Calculated properties

GGA-PBE gives hexagonal OsCs2O5 (space group No. 194) (no spin) a calculated Eg^dir of 1.99 eV. GGA-PBEsol gives fcc ScH2 a ρ(300 K) of 11.1 μΩ-cm. GGA-PBEsol predicts that tetragonal RuZrSr2O6 (space group No. 87) has an electronic density of states near the Fermi level (within about 0.4 eV) of 0.294 states/eV per atom, a spin polarisation near the Fermi level of -60.66 % and a largest on-site spin moment of 1.058 Bohr magnetons. AM05 predicts that a (010) slab of orthorhombic TaTiSi4 (space group No. 38) (3.6 Å film) has a calculated band gap Eg of 0.00 eV. HSE06 gives orthorhombic K2TeSe2 (space group No. 44) a calculated band gap Eg of 1.32 eV. When unstrained SiC (phase not stated) is measured, the static permittivity is 9.7 (substrate material). GGA-PBE predicts that trigonal SiC (space group No. 156) (-1.5% biaxial strain in the (0001) plane) has a low-frequency dielectric constant of 10.3. In the lab, GaAs (F-43m) at ambient pressure shows a volume of 22.59 Å³/atom (diffraction). GFN1-xTB (tight binding) gives zinc blende GaAs (at 2 GPa) an atomic volume of 23.3 Å^3/atom. r²SCAN predicts that tetragonal InRu4Zr2Mg (space group No. 123) has a calculated density of 9.18 g/cm3, an energy of cohesion of 5.46 eV/atom and a N(EF) of 0.98 per eV per atom. r²SCAN gives trigonal Li2NaBr3 (space group No. 164) a calculated band gap Eg of 5.43 eV. r²SCAN gives RaHfN2 (space group P4/nmm) an E_form of -1.46 eV/atom. PBEsol+DMFT at 600 K with U = 5.7 eV gives CrCl2 (space group Pnnm) (u: 5.7, double counting: following, kelvin: 600) a spectral weight on magnetic ions normalised to the total at the poorer edge of the DMFT energy gap, assigned 0 if there is no gap or a broad band sets it of 77 %. r2SCAN+D4 predicts that monoclinic Ta2O3Cl4 (space group No. 12) has an atomic volume of 22.1 Å^3/atom. In experiments on TiO2 (P42/mnm), the electronic permittivity is 7.37 (rutile, weighted mean over directions). r²SCAN predicts that rutile TiO2 (space group No. 136) has an electronic dielectric constant of 7.00, a minimum optical phonon frequency at q = 0 of 75 1/cm and a highest Γ-point phonon frequency including LO–TO splitting of 811 1/cm. PET-OMAD-S (machine-learned potential) predicts that tetragonal NaAgO (space group No. 123) (at 2.5 GPa) has a lowest zone-center optical phonon frequency (negative if imaginary) of 50.53 1/cm. When Li2NbF6 (P-31m) is measured, the volume is 10.95 Å³/atom (diffraction). r²SCAN gives Li2NbF6 (space group P-31m) an atomic volume of 10.8 Å^3/atom. r2SCAN+rVV10 gives rhombohedral ZnSrOSe (space group No. 160) a calculated density of 5.01 g/cm3 and an energy of cohesion of 4.31 eV/atom. r2SCAN+U predicts that triclinic CoCuF6 (space group No. 2) has a calculated density of 4.27 g/cm3 and an energy relative to competing phases of 1 meV per atom. r²SCAN gives TlAu(CN)4 (space group C2/m) (remark: without LO-TO splitting) a maximum zone-center phonon frequency (no LO-TO splitting) of 2255 1/cm. r²SCAN predicts that monoclinic Zn3Cs2N2S (space group No. 8) has an atomic volume of 24.1 Å^3/atom. HSE06 with spin-orbit coupling predicts that alpha-SnO (space group P4/nmm) has an E_inv (HSE06, negative for inverted bands) of 2.81 eV, a HSE06 band gap including spin–orbit coupling of 0.27 eV and a topological gap (HSE06) of 0.00 eV. r2SCAN+rVV10 gives a free-standing 2D crystal of rhombohedral GeBi2Te4 (space group No. 166) (2 layers) an energy of cleavage of 0.30 J/m2. PBEsol+DMFT at 600 K with a fixed double counting, paramagnetic predicts that CaCu5-type Co5Y has a DMFT bandgap Eg in the PM phase of 0.0 eV, a ratio of the DMFT effective mass to the band mass of 2.2, a Sommerfeld parameter γ per f.u. in dynamical mean-field theory (DMFT) of 88.5 mJ/(mol K²), a max. local √⟨m_z²⟩ (DMFT) of 1.58 Bohr magnetons and a maximum persistent local magnetic moment along one axis in the paramagnetic state (DMFT) of 0.8 Bohr magnetons. r2SCAN with independent particles and HSE06's gap, where absorption reaches 1 per μm predicts that orthorhombic Na2GeS3 (space group No. 62) (gap: HSE06, wavelength: 589, thickness: 500) (remark: 0.43 eV above the gap) has a photon energy at which the absorption coefficient reaches 1 μm⁻¹ of 2.25 eV. r²SCAN predicts that cubic ScYH3 (space group No. 227) has a net spin moment of 0.00 μ_B/atom.